We ran r²SCAN on Ca$_2$Ta$_2$O$_7$ (space group P2$_1$) and found that its B is 118 GPa. We ran r²SCAN on ScHfIrAu (space group P4mm) and found that its Sc 3d contribution to N(E$_F$) in states per eV per Sc atom is 0.69, its Hf 5d contribution to N(E$_F$) in states per eV per Hf atom is 0.97, its Ir 5d contribution to N(E$_F$) in states per eV per Ir atom is 0.71 and its Au 5d contribution to N(E$_F$) in states per eV per Au atom is 0.12. When Ba$_2$NiGa (space group Amm2) is calculated with r2SCAN+rVV10, the heat of formation is -0.18 eV/atom. We ran r2SCAN+rVV10 on Ce$_2$H$_2$I$_3$Cl (space group P3m1) and found that its shortest Ce–H bond length is 2.38 Å, its shortest Ce–Cl bond length is 2.91 Å, its shortest H–I bond length is 3.20 Å and its shortest Ce–I bond length is 3.23 Å. We ran r²SCAN on Hf$_5$BN$_4$ (space group I4/m) and found that its interband imaginary permittivity ε″ at 0.5 eV is 58, its interband imaginary permittivity ε″ at 0.75 eV is 35, its interband imaginary permittivity ε″ at 1 eV is 14, its interband imaginary permittivity ε″ at 1.25 eV is 8.5, its interband imaginary permittivity ε″ at 1.5 eV is 5.4 and its interband imaginary permittivity ε″ at 2 eV is 3.7. When AgVAsO$_6$ (space group C2/c) is calculated with r²SCAN, the mean Ag spin magnetic moment including the spin polarization it induces is 1 μB. When an isolated Si impurity in Nb$_2$C (space group P$\bar{3}$m1) is calculated with r²SCAN, the enthalpy of solution of Si substituting for C is 1.52 eV, the E$_{sol}$(Si_C) at the solubility limit is 3.49 eV and the misfit volume of substitutional silicon on the carbon sublattice is 10.2 Å^3. We ran r2SCAN+rVV10 on Na$_3$CmI$_6$ (space group C2) and found that its depth of the other spin channel's band edge below the valence band maximum is 0.22 eV and its E$_{CBM}$(opposite spin) − E$_{CBM}$ is 0.77 eV. We ran LDA on the (001) face of Na$_2$HgF$_4$ (space group C2/m) (15.3 Å film) and found that its surface ionisation energy is 6.81 eV. When KPd$_2$F$_5$ (space group Pnma) is calculated with r²SCAN, the bulk modulus is 35 GPa. We ran r²SCAN on CrFeAl$_2$ (space group Fm$\bar{3}$m) and found that its average Bader charge of Cr is -0.43 e, its average Bader charge of Fe is -2.03 e and its average Bader charge of Al is 1.23 e. When RuPoBr6 (space group Cm) is calculated with r2SCAN+rVV10, the computed minimum vertical gap between the valence and conduction bands is 0.10 eV. When Ca$_2$ScRh$_4$Sb$_3$ (space group P$\bar{4}$m2) is calculated with r²SCAN, the unscreened free-electron (Drude) plasma energy is 2.71 eV, the lowest plasmon energy is 14.36 eV, the solar energy absorption of an opaque layer is 49 %, the T$_{vis}$ of a 10 nm film is 33 %, the width of the hyperbolic frequency range is 0.00 eV and the ⟨ε$_2$^inter⟩ (800–2500 nm) is 30. When Ba$_3$Au$_3$In$_8$ (space group C2/m) is calculated with r²SCAN, the average QTAIM atomic volume of Ba is 26.9 Å^3, the average QTAIM atomic volume of Au is 29.6 Å^3 and the average QTAIM atomic volume of In is 26.4 Å^3. When NbVGa2 (space group P4/mmm) is calculated with r²SCAN, the per-atom electron population of the occupied Nb(4d) states is 4.5, the DOS-weighted average of E − E$_F$ over occupied Nb 4d states is -2.66 eV, the per-atom electron population of the occupied V(3d) states is 3.9, the DOS-weighted average of E − E$_F$ over occupied V 3d states is -1.89 eV, the per-atom electron population of the occupied Ga(4s) states is 1.0 and the DOS-weighted average of E − E$_F$ over occupied Ga 4s states is -7.63 eV. When Ti$_4$CN (space group P2/m) is calculated with r²SCAN, the DOS at the Fermi level is 0.71 per eV per atom. We ran r²SCAN on Cu$_5$Si (space group P$\bar{6}$2m) and found that its elastic stiffness constant C$_{11}$ is 223 GPa, its elastic stiffness constant C$_{12}$ is 162 GPa, its elastic stiffness constant C$_{13}$ is 109 GPa, its elastic stiffness constant C$_{33}$ is 294 GPa and its elastic stiffness constant C$_{44}$ is 53.7 GPa. When TaRuCuPt (space group Pmmm) is calculated with BEEF-vdW, the electronic density of states near the Fermi level (within about 0.2 eV) is 0.212 states/eV per atom and the ⟨v$_F$⟩ is 4.692 10⁵ m/s. We ran r2SCAN+U+rVV10 on C$_6$H$_{12}$CuN$_6$O$_{10}$ (space group P$\bar{1}$) and found that its average Bader charge of Cu is 1.32 e, its average Bader charge of C is 1.03 e, its average Bader charge of O is -0.84 e, its average Bader charge of N is -0.59 e and its average Bader charge of H is 0.37 e. We ran r²SCAN on HfNb$_4$In (space group Cmmm) and found that its computed band-gap energy (incl. SOC) is 0.00 eV. When perovskite PrScO$_3$ is calculated with r2SCAN+rVV10, the mean atomic volume is 13.0 Å³ per atom. Measurements on PrScO3 (Pnma) find a volume of 13.01 Å³/atom (298 K, diffraction). When HfNi$_4$ (space group P4/mmm) is calculated with r2SCAN+SOC, the MAE/V is 0.28 MJ/m³ and the spin magnetization μ₀M is 0.14 T. When LaScGe (space group I4/mmm) is calculated with r²SCAN, the pressure coefficient dω/dp of the highest optical phonon is 3.9 cm-1/GPa, the −d ln ω$_{max}$/d ln V is 1.03, the γ$_{min}$ for phonon modes with ω ≥ 50 cm-1 is 0.6 and the K$_0$ is 65 GPa. When amorphous Ta$_{0.54}$Nb$_{0.46}$O$_{2.5}$ is calculated with r2SCAN+rVV10 (remark: a learned potential made the glass; the cells have voids), the average BEC of Nb is 6.12 e, the average BEC of O is -2.47 e and the average BEC of Ta is 6.25 e.